DFT results

[r²SCAN] Pa2GeAs3 in P-4m2: mean atoms-in-molecules (AIM) charge on Pa = 1.78 e, mean atoms-in-molecules (AIM) charge on Ge = -0.35 e, mean atoms-in-molecules (AIM) charge on As = -1.07 e
[r²SCAN] Rh5Sc6Ge in Immm (remark: metallic, and in good metals electrons carry most of the heat): B/G = 2.71, longitudinal sound velocity = 5.41 km/s, sound velocity v_T (shear mode) = 2.69 km/s, mean acoustic wave velocity = 3.02 km/s, Debye temperature (Θ_D) = 350 K, minimum lattice thermal conductivity κ_min = 0.91 W/mK
[r²SCAN] Ga3MgCa in Cmcm: ħω_p (intraband, unscreened) = 4.73 eV, lowest principal unscreened plasma frequency = 3.17 eV, lowest plasmon energy ħω_pl = 13.03 eV, localized surface plasmon resonance quality factor −ε_1/ε_2 at 633 nm = 0.01, opaque-surface solar absorptance α_sol = 44 %, daylight transmittance of a 10 nm film = 28 %
[r²SCAN] Zr2N2Te in Immm, elements: metals: lowest formation energy of an A_B + B_A antisite defect pair = 9.20 eV
[HSE06] InGaZnO4 in P2/m, Si on Ga's site next to a vacancy of Zn, an ordered alloy (remark: the host may rearrange around Si_Ga–v_Zn(+2); a lower state of Si_Ga–v_Zn(+2) may be missing; shallow levels aren't counted): highest charge state in which the defect is stable = 2 e
[PBEsol+D3] Li2NaCs2Br5 in P1, +3% [100] uniaxial strain, lateral dimensions fixed: calculated VBM–CBM gap = 4.16 eV
[HSE06] CuTaO3 in C2/m: calculated minimum direct band gap = 2.93 eV [measured: CuTaO3 (R-3c): band gap 2.23 eV (powder, diffuse reflectance)]
[r2SCAN+U+rVV10] NiMg2I6 in P-31m: energy of exfoliation = 12.5 meV/Å^2, exfoliation energy E_exf = 60 meV/atom, single-layer ionisation potential = 6.53 eV
[r²SCAN] Pt4NiCo in P4/mmm: absolute local spin moment on Co including SOC = 2.24 μB, absolute local spin moment on Ni including SOC = 1.05 μB, absolute local spin moment on Pt including SOC = 0.33 μB, total spin magnetic moment with spin-orbit coupling = 4.37 μB per formula unit
[r2SCAN+rVV10] EuRbAsS3 in P21/c: m_e* at 5° from [101] = 1.3 m_0, m_e* at 3° from [10−1] = 1.6 m_0, conduction-band effective mass along b = 3.2 m_0
[r²SCAN] AlW4V in C2/m: Im ε_inter at ħω = 3 eV = 23, Im ε_inter at ħω = 5 eV = 18
[r²SCAN] BiGaTeO6 in P-31c: position of the strongest infrared absorption band = 374 cm^-1, band strength A of the most intense IR absorption = 1981 km/mol, summed IR intensity ΣI_IR = 8574 km/mol, highest LO frequency of the IR-active modes = 715 cm^-1
[r²SCAN] Zn2Ni2MgLa in P-3m1: real permittivity ε′ at 633 nm = -10, imaginary relative permittivity (2nk) at 633 nm = 18
[r2SCAN+rVV10 with HSE06 band edges] Fd-3m LiZn(100) on P63/mmc LiNbO2(0001) (remark: this method failed a lab check: a barrier's change between two metals on one substrate): Schottky barrier to the conduction band = 1.02 eV, Schottky barrier to the valence band = 1.34 eV
[r²SCAN] Zn4CuPtLa2 in Amm2: volume = 19.5 Å^3/atom
[HSE06] Sn2ZrLa2 in Immm: calculated VBM–CBM gap = 0.00 eV
[HSE06 + spin-orbit coupling] Hg3MgTe4 in I-42m, conduction-band electrons: absolute Seebeck coefficient S(T = 900 K) at doping level N = 1e+18 cm⁻³ = -258 uV/K, absolute Seebeck coefficient S(T = 900 K) at doping level N = 1e+19 cm⁻³ = -133 uV/K
[r2SCAN + spin-orbit coupling] Cd3O2S in Cc, conduction-band electrons (remark: The undoped crystal's own electrons and holes change the coefficient by 10 μV/K or more up to 10¹⁸ per cm³ at 600 K and up to 10¹⁸ at 900 K, and the second set's often at heavier doping and lower temperature too. Those values hang on the gap, and on giving electrons and holes the same relaxation time. r2SCAN usually makes a gap too narrow. HSE06 gives these bands a gap of 1.14 eV): largest ratio of power factor to scattering time at room temperature = 1.1 ×10¹⁰ W/(m K² s), largest ratio of power factor to scattering time at 600 K = 3.2 ×10¹⁰ W/(m K² s), largest ratio of power factor to scattering time at 900 K = 6.1 ×10¹⁰ W/(m K² s)
[HSE06 + spin-orbit coupling] P2S7 in P21/c, conduction-band electrons: absolute Seebeck coefficient S(T = 600 K) at doping level N = 1e+18 cm⁻³ = -676 uV/K, absolute Seebeck coefficient S(T = 600 K) at doping level N = 1e+19 cm⁻³ = -478 uV/K, absolute Seebeck coefficient S(T = 600 K) at doping level N = 1e+20 cm⁻³ = -280 uV/K, absolute Seebeck coefficient S(T = 600 K) at doping level N = 1e+21 cm⁻³ = -95 uV/K
[r²SCAN] Sn3Pt4ScSr2 in P-4m2: electric field gradient V_zz at Sr = 2.00 ×10²¹ V/m², EFG asymmetry parameter η at the Sr site = 0.10, absolute value of eQV_zz/h at the strontium nucleus = 14.8 MHz, highest ν_NQR(Sr) = 2.46 MHz, electric field gradient V_zz at Sc = 2.95 ×10²¹ V/m², EFG asymmetry parameter η at the Sc site = 0.00
[PBEsol] MgSrBaTeO6 in Cm: m_e* = 0.37 m_0
[r2SCAN+rVV10] C5H16N2O11S2U in P-1: H–O nearest-neighbor distance = 0.98 Å, N–H nearest-neighbor distance = 1.03 Å, H–C nearest-neighbor distance = 1.08 Å, O–S nearest-neighbor distance = 1.46 Å, U–O nearest-neighbor distance = 1.78 Å
[r²SCAN] HfLi2Rb2O4 in C2/m: m_e* = 0.82 m_0
[r²SCAN] Ga2CaSrN2 in P4mm, for T = 300 K (remark: metallic, and in good metals electrons carry most of the heat; the lattice part leaves out scattering by electrons, so may be too high): lattice thermal conductivity κ_L = 2.6 W/mK, k_L (no isotope scattering) = 2.6 W/mK, lattice thermal conductivity at a crystallite size of 100 nm = 2.1 W/mK, lattice thermal diffusivity α_L = 1.2 mm²/s, isochoric heat capacity Cv = 2.08 MJ/(m³ K), heat-capacity-weighted phonon–phonon linewidth in per cent of frequency = 2.7
[LDA] Sr2AsBr in R-3m: wavenumber of the lowest-lying optical phonon at the Brillouin zone centre (negative if imaginary) = 81.47 cm^-1
[r2SCAN+rVV10] Pnma CaZrO3(010)/Pnnm FeSe2(101): ideal work of separation (W_sep) = 1.13 J m-2, minimum atom–atom distance between film and substrate = 2.23 Å, potential step due to the interface dipole = -1.93 eV
[PBEsol] Cu3ScY2 in P4/mmm, (1 0 1)-oriented surface, slab thickness = 15.9 Å: surface formation energy = 1.61 J m-2
[r²SCAN] InAgCuPt in F-43m: bandgap calculated with spin–orbit coupling (SOC) = 0.00 eV
[r2SCAN+U] Ca2MnScO6 in P21/c: ρ_calc = 4.03 g/cm³
[r²SCAN] Li2Ag4P6O18·2H2O in P-1, (101) surface, ending in H over half a plane of O, Li, AgH, O and O: E_SS − E_V (filled surface states) = 0.15 eV, mean in-plane tensile surface stress = 0.0 N/m
[r2SCAN+U] VFeO3 in P21/c: stiffness coefficient c44 = 82.6 GPa, stiffness coefficient c55 = 40.8 GPa, stiffness coefficient c66 = 51.4 GPa, stiffness coefficient c15 = 31.5 GPa, stiffness coefficient c25 = 5.5 GPa, stiffness coefficient c35 = -4.3 GPa
[r²SCAN] Al3Mn in Pmmn: Mn 3d partial density of states at the Fermi level per eV per Mn atom = 0.42, Al 3p partial density of states at the Fermi level per eV per Al atom = 0.091